Computed values

Q: What does r2SCAN+SOC give for the neutral point defect V(Ga) in intermetallic CuGaAl [P4/nmm, no. 129] (24-atom cell)?
A: The D(E) averaged from about 0.4 eV below to about 0.4 eV above EF is 0.323 states/eV per atom.

Q: What does rev-vdW-DF2 give for Ti3VSe3Te5 [P3m1, no. 156]?
A: The D(E) averaged from about 0.4 eV below to about 0.4 eV above EF is 0.658 states/eV per atom, the spin polarization near the Fermi level is -3.56 % and the maximum site-projected spin moment is 0.849 Bohr magnetons.

Task: estimate the PBEsol result for a neutral Y interstitial in YRu6As4 [P-6m2] (33-atom cell) (remark: doubtful: the average over energy may be far from the value at the Fermi level itself, and can even change the other way).
Answer: D(E) averaged from about 0.4 eV below to about 0.4 eV above EF 0.494 states/eV per atom

Task: estimate the PBEsol result for B2 YCu.
Answer: D(E) averaged from about 0.4 eV below to about 0.4 eV above EF 0.709 states/eV per atom, G_Hill 38.27 GPa, Young's modulus (Voigt–Reuss–Hill average) 98.64 GPa, elastic stiffness c11 124.8 GPa, elastic stiffness c12 54.26 GPa and elastic stiffness c44 40.41 GPa
In the lab, it shows a C11 of 113.4 GPa (300 K, experiment quoted from Morris et al. 2004), a C12 of 47.7 GPa and a C44 of 32.3 GPa (300 K, experiment quoted from Morris et al. 2004).

Q: What does vdW-DF-C09 give for TaNb2WS8 [P-6m2]?
A: The D(E) averaged from about 0.4 eV below to about 0.4 eV above EF is 0.531 states/eV per atom.

Task: estimate the LDA result for CaF2-type CoSi2.
Answer: D(E) averaged from about 0.4 eV below to about 0.4 eV above EF 0.339 states/eV per atom

Task: estimate the AM05 result for the strontium calcium antimonide SrCaSb4 [P-1, no. 2] (-0.5% biaxial strain in the (001) plane).
Answer: D(E) averaged from about 0.4 eV below to about 0.4 eV above EF 0.318 states/eV per atom

Task: estimate the r2SCAN result for the point defect Cd(Ta) in rock-salt TaC [Fm-3m, no. 225] (1 in 27).
Answer: D(E) averaged from about 0.4 eV below to about 0.4 eV above EF 0.270 states/eV per atom